{"formula": "delafossite PtCoO2", "case": "biaxially strained by +4.5% in the (0001) plane", "xc": "PBE+U", "mean atomic volume [Å^3/atom]": 11}
{"formula": "AlWO4", "sg": "C2/m, No. 12", "xc": "HSE06", "mean atomic volume [Å^3/atom]": 10, "experiment": "volume 9.78 Å³/atom (diffraction)"}